crystal & space group & case & method & result & lab value \\
\hline
C1 La3 N3 Th1 & Pm-3m, cubic & - & DFT (r2SCAN) & mass per unit volume 7.84 g/cm³; energy relative to the most stable decomposition products 120 meV per atom; crystal binding energy relative to isolated atoms 6.14 eV/atom; electronic density of states at the Fermi level N(E$_{F}$) 0.22 per eV per atom & - \\
Ge1 O8 Zr3 & I-42m, tetragonal & - & DFT (r2SCAN) & mass per unit volume 5.97 g/cm³; crystal binding energy relative to isolated atoms 6.91 eV/atom & - \\
lutetium tungsten nitride (LuWN$_{3}$) & Pna2$_{1}$, orthorhombic & - & DFT (r2SCAN) & mass per unit volume 11.41 g/cm³; energy relative to the most stable decomposition products 28 meV per atom; crystal binding energy relative to isolated atoms 6.49 eV/atom & - \\
CsSn & P42/nmc & - & DFT (r2SCAN) & mass per unit volume 4.23 g/cm³; energy relative to the most stable decomposition products 13 meV per atom; crystal binding energy relative to isolated atoms 2.38 eV/atom & - \\
As1 Co1 O4 & P2$_{1}$/c, monoclinic & no spin & r2SCAN+U & mass per unit volume 6.12 g/cm³ & - \\
Li-Mn-Co-Ni compound LiMnCoNi & F-43m, cubic & - & DFT-PBE & mass per unit volume 6.77 g/cm³; energy relative to the most stable decomposition products 188 meV per atom; crystal binding energy relative to isolated atoms 3.71 eV/atom; electronic density of states at the Fermi level N(E$_{F}$) 1.33 per eV per atom & - \\
strontium aluminum ruthenium oxide (SrAlRuO$_{5}$) & C2/c, monoclinic & - & DFT (r2SCAN) & mass per unit volume 4.86 g/cm³; crystal binding energy relative to isolated atoms 5.61 eV/atom & - \\
ScTaBe2B2 & P63/mmc & - & DFT (r2SCAN) & mass per unit volume 6.84 g/cm³; crystal binding energy relative to isolated atoms 5.88 eV/atom; electronic density of states at the Fermi level N(E$_{F}$) 0.36 per eV per atom & - \\
In1 Po1 Th1 & I4/mmm, tetragonal & - & DFT (r2SCAN) & mass per unit volume 9.88 g/cm³; crystal binding energy relative to isolated atoms 4.28 eV/atom; electronic density of states at the Fermi level N(E$_{F}$) 0.568 per eV per atom & - \\
La-Cu-Al compound LaCuAl$_{3}$ & I4mm, tetragonal & - & r2SCAN+rVV10 & mass per unit volume 4.84 g/cm³; energy relative to the most stable decomposition products -30 meV per atom; crystal binding energy relative to isolated atoms 4.43 eV/atom; electronic density of states at the Fermi level N(E$_{F}$) 0.27 per eV per atom & - \\
potassium lanthanum telluride (KLaTe$_{2}$) & R-3m, rhombohedral & - & DFT-PBEsol & mass per unit volume 4.773 g/cm³; mean nearest-neighbour distance 3.284 Å; a-axis length 4.646 Å; c lattice constant 24.19 Å; average Te-site bond length (6 nearest neighbors) 3.362 Å & a = 4.666 Å (single crystal, single-crystal X-ray diffraction) \\
zirconium titanium chloride (ZrTiCl) & P-3m1, trigonal & - & vdW-DF-cx & mass per unit volume 4.87 g/cm³; electronic density of states at the Fermi level N(E$_{F}$) 0.99 per eV per atom & - \\
Ca1 Fe1 O6 Si2 & C2/c, monoclinic & - & DFT-PBE & mass per unit volume 3.59 g/cm³; energy relative to the most stable decomposition products 76 meV per atom; crystal binding energy relative to isolated atoms 5.96 eV/atom & density = 3.632 g/cm³ (hedenbergite (diopside type), 298 K, X-ray diffraction) \\
CuCrO2 & R-3m & - & r2SCAN+U & mass per unit volume 5.62 g/cm³; energy relative to the most stable decomposition products -53 meV per atom & - \\
InSeCl & P-3m1 & - & r2SCAN+rVV10 & mass per unit volume 4.82 g/cm³; crystal binding energy relative to isolated atoms 3.22 eV/atom & InSeCl (CdCl2 type, R-3m): density = 4.52 g/cm³ (experimental density, not X-ray) \\
Cs1 F7 Sb2 & P2, monoclinic & no spin & DFT (r2SCAN) & mass per unit volume 3.91 g/cm³; crystal binding energy relative to isolated atoms 3.79 eV/atom & - \\
CuNi(CN)4 & Cmcm & - & r2SCAN+rVV10 & mass per unit volume 2.60 g/cm³; energy relative to the most stable decomposition products 406 meV per atom; crystal binding energy relative to isolated atoms 5.52 eV/atom & - \\
MnMg2H7 & No. 102 & - & DFT (r2SCAN) & mass per unit volume 2.52 g/cm³; crystal binding energy relative to isolated atoms 2.52 eV/atom & - \\
CaY2Al2 & Cmmm & - & DFT (r2SCAN) & mass per unit volume 3.24 g/cm³; energy relative to the most stable decomposition products 71 meV per atom; crystal binding energy relative to isolated atoms 3.81 eV/atom; electronic density of states at the Fermi level N(E$_{F}$) 0.67 per eV per atom & - \\
lanthanum nickel rhodium silicide (LaNi$_{2}$Rh$_{2}$Si) & Cmmm, orthorhombic & - & DFT (r2SCAN) & mass per unit volume 8.83 g/cm³; energy relative to the most stable decomposition products 19 meV per atom; crystal binding energy relative to isolated atoms 5.49 eV/atom; electronic density of states at the Fermi level N(E$_{F}$) 0.57 per eV per atom & - \\
Ba1 C4 N4 Zn1 & P2/c, monoclinic & - & DFT (r2SCAN) & mass per unit volume 2.54 g/cm³; energy relative to the most stable decomposition products 316 meV per atom; crystal binding energy relative to isolated atoms 5.46 eV/atom & - \\
Ce-Co-In compound CeCoIn$_{5}$ & P4/mmm, tetragonal & - & DFT-PBE & mass per unit volume 7.87 g/cm³; energy relative to the most stable decomposition products -6 meV per atom; crystal binding energy relative to isolated atoms 3.25 eV/atom; electronic density of states at the Fermi level N(E$_{F}$) 0.98 per eV per atom & - \\
3C-silicon carbide & F-43m, cubic & -1% uniaxial strain along [001] & DFT-PBEsol & mass per unit volume 3.218 g/cm³; mean nearest-neighbour distance 1.887 Å; minimum first-shell distance around C 1.887 Å; maximum distance from C to its first-shell neighbors 1.887 Å; average lateral strain 0.269 % & unstrained SiC (β, F-43m): density = 3.16 g/cm³ \\
lithium magnesium fluoride (LiMgF$_{3}$) & R3c, rhombohedral & - & DFT (r2SCAN) & mass per unit volume 2.97 g/cm³; energy relative to the most stable decomposition products 13 meV per atom; crystal binding energy relative to isolated atoms 4.74 eV/atom & - \\
sodium silver iodide (Na$_{2}$AgI$_{4}$) & Cm, monoclinic & - & r2SCAN+rVV10 & mass per unit volume 4.55 g/cm³; energy relative to the most stable decomposition products 25 meV per atom; crystal binding energy relative to isolated atoms 2.50 eV/atom & - \\
ZrC & P63/mmc & - & DFT (r2SCAN) & mass per unit volume 6.22 g/cm³; crystal binding energy relative to isolated atoms 7.09 eV/atom; electronic density of states at the Fermi level N(E$_{F}$) 0.26 per eV per atom & ZrC (B1, Fm-3m): cohesive energy = 1530 kJ/mol; ZrC (rocksalt, Fm-3m): density = 6.5 g/cm³ (298 K) \\
table salt (NaCl) & P4$_{2}$/mnm, tetragonal & - & DFT (r2SCAN) & mass per unit volume 1.59 g/cm³; energy relative to the most stable decomposition products 114 meV per atom; crystal binding energy relative to isolated atoms 3.17 eV/atom & NaCl (Fm-3m): cohesive energy = 3.2 eV per atom; NaCl (cubic, Fm-3m): density = 2.163 g/cm³ (single crystal, 298 K) \\
AlSiTe & R-3m & - & r2SCAN+rVV10 & mass per unit volume 3.73 g/cm³; energy relative to the most stable decomposition products 1 meV per atom; crystal binding energy relative to isolated atoms 3.98 eV/atom & - \\
HoBi & Fm-3m & - & DFT (r2SCAN) & mass per unit volume 10.05 g/cm³; electronic density of states at the Fermi level N(E$_{F}$) 0.11 per eV per atom & - \\
Al1 Cu1 P2 Se6 & P31c, trigonal & - & r2SCAN+rVV10 & mass per unit volume 4.51 g/cm³; energy relative to the most stable decomposition products -18 meV per atom; crystal binding energy relative to isolated atoms 3.48 eV/atom & - \\
NbNi8Ga & P4/m & - & DFT (LDA) & mass per unit volume 9.62 g/cm³; electronic density of states at the Fermi level N(E$_{F}$) 0.89 per eV per atom & - \\
Na-Au-Bi compound Na$_{2}$AuBi & Cmme, orthorhombic & - & DFT (r2SCAN) & mass per unit volume 6.76 g/cm³; energy relative to the most stable decomposition products 33 meV per atom; crystal binding energy relative to isolated atoms 2.38 eV/atom & - \\